Simulation summary

Crystal & Space group & Case & Functional & Remark & Result & experimental value \\
\hline
orthorhombic Al1 Hg1 S2 & No. 38 & - & r2SCAN+rVV10 & - & net moment 0.00 μB per atom & - \\
cubic C2 Ti1 V1 & No. 227 & - & r2SCAN & - & energy of formation -0.77 eV per atom & - \\
tetragonal ordered SrTe$_{0.5}$Se$_{0.5}$ & No. 123 & - & LDA (VWN) & - & calculated band gap 1.71 eV & - \\
wurtzite silver bromide & - & - & HSE06@PBE & - & calculated smallest direct gap 2.322 eV & AgBr (phase not stated): smallest direct gap 4.44 eV (4.2 K, exciton peak plus binding energy, optical absorption) \\
MoO3 & P31c & - & r2SCAN+rVV10 & - & net moment 0.00 μB per atom & - \\
rock-salt SrTe & Fm-3m & +3.6% biaxial strain in the (111) plane, other dimensions held & PBEsol & - & energy relative to the unstrained cell 21.71 meV/atom; mean in-plane stress, positive in tension 2.520 GPa & - \\
rhombohedral C2 Ca1 K2 O6 & No. 166 & - & r2SCAN, of the electrons alone, at long wavelengths & - & refractive index 1.571; birefringence 0.157 & refractive index 1.453 (at 589 nm, along c) \\
tetragonal Cl2 Co2 O5 Sr3 & No. 139 & - & r2SCAN+U+rVV10 & - & net moment 0.33 μB per atom & - \\
rhombohedral Ac2 I2 Sn1 & No. 166 & - & rev-vdW-DF2 & - & energy of formation -1.21 eV per atom & - \\
trigonal Al2 Ga1 N1 P2 & No. 156 & under biaxial strain of -1.5% in the (0001) plane & PBEsol & - & calculated band gap 0.00 eV & - \\
BeVO2(PO4) & P1 & - & LDA & - & net moment 0.00 μB per atom & - \\
hexagonal B4 C1 Tc3 & No. 187 & - & r2SCAN & - & density 7.91 g/cm³; cohesive energy 6.75 eV/atom; states at Fermi level 0.228 per eV per atom & - \\
ScTi4Si3 & Cmcm & - & PBE & - & volume 16.2 Å³ per atom & - \\
tetragonal Br1 C1 Pa1 & No. 129 & - & r2SCAN+rVV10 & - & density 8.67 g/cm³; cohesive energy 6.47 eV/atom & - \\
TcCoAl4 & Cmmm & - & r2SCAN & - & density 5.47 g/cm³; cohesive energy 4.68 eV/atom; states at Fermi level 0.055 per eV per atom & - \\
rutile germanium dioxide & - & under biaxial strain of +0.5% in the (001) plane & PET-OMAD-S (machine-learned potential) & - & energy relative to the unstrained cell 0.519 meV/atom; mean in-plane stress, positive in tension 1.745 GPa & - \\
B2 iron monosilicide & - & - & PBE & - & energy of formation -0.48 eV per atom & FeSi (P213): formation enthalpy -80.3 kJ/mol (298 K) \\
tetragonal Cl8 Lu1 U1 & No. 82 & - & r2SCAN+U & - & energy of formation -2.02 eV per atom & - \\
trigonal Ag1 I1 Pb1 Te1 & No. 156 & - & r2SCAN & - & volume 35.5 Å³ per atom & - \\
triclinic H2 Mg8 O9 & No. 2 & - & r2SCAN+rVV10 & - & net moment 0.00 μB per atom & - \\
delafossite copper scandium oxide & No. 166 & temperature: 300, bands: hse06, carriers: holes, doping: 19 & derived from our DFT code (HSE06) and from r2SCAN's bands fitted to HSE06's (with spin-orbit coupling) & - & calculated band gap with spin-orbit coupling 3.62 eV & optical gap 3.88 eV (3-layer polytype, powder, UV-vis absorption spectra) \\
lithium-doped ZnO with a dopant concentration of 10^15 cm⁻³, annealed at 800 °C after growth at 1000 °C, an anion share of 0.8 and a hydrogen partial pressure of 10^0 bar & - & - & VASP (PBEsol) & hydrogen from H2 or its compound with the anion, whichever gives it the lower chemical potential & acceptor level 0.234 eV & - \\
hexagonal lanthanum scandate (LaScO$_{3}$) & No. 187 & lattice fixed to that of LaLuO$_{3}$ & PBEsol & - & elastic constant C33 283.9 GPa; elastic constant C44 3.60 GPa; Poisson's ratio (Hill average) 0.378 & - \\
cubic Co7 Ge6 Hf4 & No. 229 & - & TPSS & - & calculated band gap 0.00 eV & - \\
KB5C & P4mm & - & PBE & - & calculated band gap 1.04 eV & - \\
Pd5TlAs & P4/mmm & - & PBE & - & net moment 0.00 μB per atom & - \\
cubic Ru1 Si1 W1 & No. 216 & - & PET-OMat-S (machine-learned potential) & without LO-TO splitting & top optical phonon 301 cm⁻¹ & - \\
tetragonal aluminum vanadate (AlVO$_{4}$) & No. 109 & - & r2SCAN+rVV10 & - & volume 9.2 Å³ per atom & - \\
W2Ta & I4/mmm & - & PBE & without LO-TO splitting & top optical phonon 206 cm⁻¹ & - \\
orthorhombic cesium strontium chloride (CsSrCl$_{3}$) & No. 62 & - & r2SCAN+rVV10 & - & energy of formation -2.69 eV per atom & - \\
hexagonal titanium aluminide (TiAl) & No. 187 & 1/1 superlattice & PBE & - & volume 16.7 Å³ per atom & - \\
Zn2In2S5 & R3m & - & r2SCAN+rVV10 & - & density 4.41 g/cm³; energy above competing phases 86 meV/atom; cohesive energy 3.45 eV/atom & - \\